DFT results

With DFT-PBEsol, we obtain for rock salt zirconium mononitride (-3% biaxial strain in the (001) plane) a resistivity at 300 K of 10 μΩ cm. In the lab, unstrained ZrN (cubic (A1), Fm-3m) shows a resistivity of 13.6 μΩ cm.
Calculations on rock salt titanium monocarbide (+1.6% biaxial strain in the (110) plane, other dimensions held) with DFT-PBEsol yield a resistivity at 300 K of 14 μΩ cm. Experiment gives unstrained TiC (cubic, Fm-3m) a resistivity of 52.5 μΩ cm.
With DFT-r2SCAN, we obtain for C15 CaNi2 (Fd-3m) a resistivity at 300 K of 25 μΩ cm.
With DFT-PBEsol, we obtain for WNbC2 (P-6m2) a resistivity at 300 K of 27 μΩ cm.
Calculations on LiPt3Sn2 (P6/mmm) with DFT-PBEsol yield a resistivity at 300 K of 9 μΩ cm.
Calculations on yttrium hexaboride (Pm-3m) (at 2.5 GPa) with DFT-r2SCAN (remark: doubtful) yield a resistivity at 300 K of 50 μΩ cm. Experiment gives YB6 (CaB6 type, Pm-3m) at ambient pressure a resistivity of 41 μΩ cm.
Calculations on fcc gold (at 4 GPa) with DFT-PBEsol yield a resistivity at 300 K of 2 μΩ cm. Experiment gives Au (fcc, Fm-3m) at ambient pressure a resistivity of 2.4 μΩ cm (293 K).
Calculations on Tc3N (P-6m2) with DFT-PBEsol yield a resistivity at 300 K of 15 μΩ cm.
Calculations on CsCl-type cobalt aluminide (-1.6% biaxial strain in the (001) plane) with DFT-PBEsol yield a resistivity at 300 K of 4 μΩ cm. Experimentally, unstrained CoAl (Pm-3m) has a resistivity of 14 μΩ cm (295 K).
Calculations on AgNbS2 (P63/mmc) with DFT-PBEsol yield a resistivity at 300 K of 172 μΩ cm.
With DFT-PBEsol, we obtain for TiVC2 (P4/mmm) a resistivity at 300 K of 28 μΩ cm.
With DFT-r2SCAN, we obtain for tantalum monoboride (Cmcm) a resistivity at 300 K of 9 μΩ cm. As measured, it has a resistivity of 100 μΩ cm (rhombic).
With DFT-PBEsol, we obtain for yttrium diboride (P6/mmm) (on the lattice of ScB2) a resistivity at 300 K of 16 μΩ cm. Experimentally, unstrained YB2 (phase not stated) has a resistivity of 39 μΩ cm (298 K, probably sintered sample).
Calculations on CsCl-type CaCd with DFT-PBEsol yield a resistivity at 300 K of 11 μΩ cm.
Calculations on SrZnSi (P63/mmc) with DFT-r2SCAN yield a resistivity at 300 K of 76 μΩ cm.
With DFT-PBEsol, we obtain for RhHgCd (P4/mmm) a resistivity at 300 K of 6 μΩ cm.